DFT results

orthorhombic perovskite SmFeO3 | optB88-vdW (remark: 4f moments left out) | spin contribution to the Fe magnetic moment 3.52 μB [experimental value: ordered moment = 3.692 μB (single crystal, for Fe, single-crystal neutron diffraction at 300 K)]
orthorhombic LuFeO3 | PBE+D3 | spin contribution to the Fe magnetic moment 3.50 μB [experimental value: LuFeO3 (P63cm): ordered moment = 2.84 μB (for Fe, 6 K, neutron diffraction)]